Calculated properties

Compound	Space group	Case	Theory	Remark	Result	measured
tetragonal V3MnO	P4/mmm	-	r2SCAN meta-GGA	-	magnetic moment 0.44 μ_B/atom	-
B20 NiSi	-	-	r2SCAN meta-GGA	-	pressure derivative of the highest mode frequency 3.7 cm-1/GPa; Gruneisen parameter of the highest phonon mode 1.95; minimum of −∂ln ωi/∂ln V over modes with ωi ≥ 50 cm-1 1.7; bulk modulus B 203 GPa	bulk modulus 161 GPa (powder, diamond anvil cell XRD at room temperature)
monoclinic RbCrI3	C2/c	(110) face, RbI termination above Rb, from the bulk band edges	HSE06 hybrid DFT	-	surface ionisation energy 5.24 eV	-
tetragonal FeRh8	I4/mmm	-	r2SCAN meta-GGA	-	Fermi-level density of states 1.24 per eV per atom	-
trigonal BaSr2Ca4	P3m1	-	GGA-PBEsol	-	lowest optical phonon frequency at Γ (imaginary shown as negative) 19.81 cm-1	-
orthorhombic Pd3In	Pmmn	-	r2SCAN meta-GGA	-	spectral reflectance R(λ) at 450 nm 54 %; spectral reflectance R(λ) at 550 nm 59 %; spectral reflectance R(λ) at 633 nm 62 %; spectral reflectance R(λ) at 650 nm 63 %	-
orthorhombic Ga2STe2	Imm2	-	DFT-LDA	-	volume 27.2 Å³/atom	-
orthorhombic Ge2SeS	Pmc21	N-for-Se substitution	r²SCAN+rVV10 with HSE06 band edges	further charges may be stable	(0/-) CTL above the VBM 0.27 eV; (0/-) CTL below the CBM 1.28 eV	-
cubic Dy2O3	-	-	r2SCAN meta-GGA	-	electronic contribution to the dielectric constant 3.80; ionic permittivity 9.04; refractive index n 1.95; refractive index anisotropy (Δn) 0.000; below-bandgap Fresnel reflectance 0.104; electronic polarizability 8.57 Å³ per formula unit	refractive index 2.09; Dy2O3 (Ia-3): electronic permittivity 3.42 (optical region, evaporated thin film)
monoclinic CdAl4O7	C2/c	(100) face, half a layer of CdO termination above AlO2	r2SCAN meta-GGA	-	offset of occupied surface levels above the VB edge 0.11 eV; energy separation of unfilled surface states below the conduction-band bottom 0.22 eV; tensile surface stress τ averaged over in-plane directions -1.6 N/m	-
Pnma ZrGe(010) on R-3m Bi2Se3(0001)	-	-	r²SCAN+rVV10	-	closest atomic contact across the interface 2.66 Å; interfacial dipole energy -1.44 eV	-
InAlSe2	C2/c	-	PET-OMAD-S (machine-learned potential)	-	bulk elastic modulus 23 GPa	-
monoclinic SrCuP2O7	P21/c	at 300 K	r2SCAN meta-GGA	-	heat-carrier mean free path (median) 27 nm; κ-weighted median phonon speed 3.0 km/s; median lifetime of the phonons responsible for heat conduction 6.1 ps	-
tetragonal Zr5Ru4Cu	P4/mmm	-	r2SCAN meta-GGA	-	average net Bader charge per Zr atom 1.51 e; average net Bader charge per Ru atom -1.58 e; average net Bader charge per Cu atom -1.20 e	-
monoclinic Fe3Pd4	C2/m	-	r2SCAN meta-GGA	-	density ρ 10.09 g/cc; E_hull (compound itself excluded from the hull) 35 meV/atom; E_coh 4.45 eV per atom; DOS at EF 0.53 per eV per atom	-
tetragonal Sn3Ge2	I41/amd	-	r2SCAN meta-GGA	-	formation energy 0.04 eV per atom	-
CdSb2	I4122	-	r2SCAN meta-GGA	-	elastic stiffness c33 64.14 GPa; elastic stiffness c44 25.35 GPa; Poisson's ratio νH in the Hill approximation 0.293	-
Hf3O3N2	Cmcm	N vacancy, in the growth that favours it most	r²SCAN with HSE06 band edges	further charges may be stable	charge-state +3 formation energy (EF at the VB maximum) -3.96 eV; charge-state +2 formation energy (EF at the VB maximum) -2.44 eV; charge-state +1 formation energy (EF at the VB maximum) -0.41 eV; charge-state 0 formation energy (EF at the VB maximum) 3.48 eV; charge-state -1 formation energy (EF at the VB maximum) 7.44 eV; charge-state -2 formation energy (EF at the VB maximum) 11.71 eV	-
Mg(ClO3)2·2H2O	P21/c	-	r²SCAN+rVV10	-	K/G 1.70; compressional wave velocity 4.42 km/s; transverse sound velocity 2.54 km/s; Debye velocity 2.82 km/s; Debye temperature θD 381 K; κ_min 1.1 W/mK	-
orthorhombic BaCaMgAs2	Cmc21	-	r²SCAN+rVV10	-	Bader volume averaged over Ba sites 29.6 Å3; Bader volume averaged over Ca sites 14.5 Å3; Bader volume averaged over Mg sites 7.2 Å3; Bader volume averaged over As sites 44.2 Å3	-
rhombohedral La2CoNiO6	R-3	+3.6% shear strain between [11-20] and [1-100]	GGA-PBEsol	doubtful	lowest optical phonon frequency at Γ (imaginary shown as negative) 52.97 cm-1	-
CaInPuBr6	P-31c	-	r²SCAN+U	-	magnetisation μ0M 0.17 T	-
tetragonal FrPb2F5	I4/mmm	-	r²SCAN shifted to the HSE06 gap with spin–orbit coupling	-	ordinary refractive index at 589 nm 1.92; c-axis refractive index at 589 nm 1.84	-
Ti6InSb	Amm2	-	r2SCAN meta-GGA	-	C44 31.3 GPa; C55 50.5 GPa; C66 50.8 GPa	-
RbAuTe2	P4/mbm	-	r²SCAN+rVV10 shifted to the HSE06 gap	-	ordinary refractive index at 589 nm 3.36; c-axis refractive index at 589 nm 6.77	-
cubic NaPF6	Fm-3m	-	HSE06 hybrid DFT	-	calculated smallest direct band-gap energy Eg,dir 9.80 eV	-
monoclinic Cu2CdSiTeS3	Cm	(010) face	RPBE	on (010), next to Cu	activation barrier Ea for dissociating gaseous H2 on the surface, calculated with the RPBE functional 1.066 eV; RPBE energy of the H2 dissociation transition state relative to the gas-phase molecule and clean surface 1.07 eV	-
orthorhombic BaSrHfS4	Cmmm	-	HISS	doubtful	electron effective mass 0.28 m_e	-
Sr2As2O2Se3	C2/m	-	r2SCAN meta-GGA	-	formation energy -1.58 eV per atom	-
Sc4BBr3Cl2	C2/m	-	r2SCAN meta-GGA	-	nearest-neighbour bond length d(Sc–B) 2.29 Å; nearest-neighbour bond length d(Sc–Cl) 2.57 Å; nearest-neighbour bond length d(Sc–Br) 2.75 Å	-
NaPtTeO6	P-31c	-	r2SCAN meta-GGA	-	DOS at EF with SOC 0.53 per eV per atom	-
rhombohedral NaBiSn2O6	R3	-	HSE03+SOC	-	elastic stiffness c13 72.42 GPa; elastic stiffness c33 194.6 GPa; elastic stiffness c44 70.71 GPa; Poisson's ratio νH in the Hill approximation 0.273; longitudinal acoustic velocity (polycrystalline average) 5.543 km/s; transverse elastic wave velocity in the polycrystal 3.098 km/s	-